Calculated properties

- monoclinic Fr2I5Na3 [C2/m]: r²SCAN+rVV10 electric field gradient (EFG) Vzz at francium nuclei -5.00 ×10²¹ V/m², η of the EFG at Fr 0.15
- CuZn13 [C2/m]: r²SCAN electric field gradient (EFG) Vzz at copper nuclei -0.75 ×10²¹ V/m², η of the EFG at Cu 0.24, unsigned quadrupole coupling constant (QCC) of Cu 3.99 MHz, max. NQR freq. (Cu) 2.01 MHz
- rhombohedral strontium stannate [R-3]: r²SCAN electric field gradient (EFG) Vzz at strontium nuclei 0.90 ×10²¹ V/m², η of the EFG at Sr 0.00, unsigned quadrupole coupling constant (QCC) of Sr 6.66 MHz, max. NQR freq. (Sr) 1.11 MHz, electric field gradient (EFG) Vzz at tin nuclei 1.97 ×10²¹ V/m², η of the EFG at Sn 0.00 [experiment: SrSnO3 (Pnma): field gradient asymmetry 0.73 (for Sr, by nuclear magnetic resonance), quadrupole coupling 31.6 MHz (for Sr, for ⁸⁷Sr, by nuclear magnetic resonance)]
- β-MoO3 [P21/c]: r²SCAN electric field gradient (EFG) Vzz at molybdenum nuclei -9.19 ×10²¹ V/m², η of the EFG at Mo 0.79, unsigned quadrupole coupling constant (QCC) of Mo 4.89 MHz, max. NQR freq. (Mo) 1.34 MHz
- rhombohedral F6SnTl2Zn [R-3]: r²SCAN electric field gradient (EFG) Vzz at tin nuclei 2.25 ×10²¹ V/m², η of the EFG at Sn 0.00, electric field gradient (EFG) Vzz at fluorine nuclei 6.29 ×10²¹ V/m², η of the EFG at F 0.05
- monoclinic In2La3Rh4 [C2/m]: r²SCAN electric field gradient (EFG) Vzz at indium nuclei 17.2 ×10²¹ V/m², η of the EFG at In 0.20, unsigned quadrupole coupling constant (QCC) of In 321 MHz, max. NQR freq. (In) 53.3 MHz
- Tl2SrMgF6 [C2/m]: r²SCAN electric field gradient (EFG) Vzz at thallium nuclei 2.06 ×10²¹ V/m², η of the EFG at Tl 0.02, electric field gradient (EFG) Vzz at strontium nuclei -3.54 ×10²¹ V/m², η of the EFG at Sr 0.67, unsigned quadrupole coupling constant (QCC) of Sr 26.1 MHz, max. NQR freq. (Sr) 4.19 MHz
- rhombohedral CHfOZr [R3m]: r²SCAN electric field gradient (EFG) Vzz at hafnium nuclei 9.73 ×10²¹ V/m², η of the EFG at Hf 0.00, unsigned quadrupole coupling constant (QCC) of Hf 793 MHz, max. NQR freq. (Hf) 170 MHz, electric field gradient (EFG) Vzz at zirconium nuclei 2.03 ×10²¹ V/m², η of the EFG at Zr 0.00
- monoclinic BeBr2H2 [C2/c]: r²SCAN+rVV10 electric field gradient (EFG) Vzz at beryllium nuclei 0.065 ×10²¹ V/m², η of the EFG at Be 0.00, unsigned quadrupole coupling constant (QCC) of Be 0.083 MHz, max. NQR freq. (Be) 0.042 MHz, electric field gradient (EFG) Vzz at hydrogen nuclei 3.25 ×10²¹ V/m², η of the EFG at H 0.00
- trigonal Ba2Fe11Ge2O22 [P-3m1]: r²SCAN+U electric field gradient (EFG) Vzz at barium nuclei 3.08 ×10²¹ V/m², η of the EFG at Ba 0.00, unsigned quadrupole coupling constant (QCC) of Ba 17.6 MHz, max. NQR freq. (Ba) 8.79 MHz, electric field gradient (EFG) Vzz at germanium nuclei 9.28 ×10²¹ V/m², η of the EFG at Ge 0.00
- tetragonal Al4GaV4 [I4/mmm]: r²SCAN electric field gradient (EFG) Vzz at vanadium nuclei 1.41 ×10²¹ V/m², η of the EFG at V 0.83, unsigned quadrupole coupling constant (QCC) of V 1.78 MHz, max. NQR freq. (V) 0.353 MHz, electric field gradient (EFG) Vzz at gallium nuclei 4.89 ×10²¹ V/m², η of the EFG at Ga 0.00
- cubic F6Ni3O6Sb4 [I-43m]: r²SCAN+U electric field gradient (EFG) Vzz at fluorine nuclei 9.59 ×10²¹ V/m², η of the EFG at F 0.00
- orthorhombic O13Pb4Sn2Ta2 [Imm2]: r²SCAN electric field gradient (EFG) Vzz at tin nuclei -5.77 ×10²¹ V/m², η of the EFG at Sn 0.55, electric field gradient (EFG) Vzz at tantalum nuclei 9.59 ×10²¹ V/m², η of the EFG at Ta 0.41, unsigned quadrupole coupling constant (QCC) of Ta 735 MHz, max. NQR freq. (Ta) 155 MHz
- hexagonal PSbTiZr [P6_3mc]: r²SCAN electric field gradient (EFG) Vzz at zirconium nuclei -1.09 ×10²¹ V/m², η of the EFG at Zr 0.00, unsigned quadrupole coupling constant (QCC) of Zr 4.62 MHz, max. NQR freq. (Zr) 1.39 MHz, electric field gradient (EFG) Vzz at titanium nuclei -1.22 ×10²¹ V/m², η of the EFG at Ti 0.00
- monoclinic AgF4Rh [P2_1/c]: r²SCAN electric field gradient (EFG) Vzz at silver nuclei 10.5 ×10²¹ V/m², η of the EFG at Ag 0.62, electric field gradient (EFG) Vzz at rhodium nuclei -8.03 ×10²¹ V/m², η of the EFG at Rh 0.14
- hexagonal AuC2SnZr4 [P-6m2]: r²SCAN electric field gradient (EFG) Vzz at tin nuclei -34.4 ×10²¹ V/m², η of the EFG at Sn 0.00, η of the EFG at C 0.00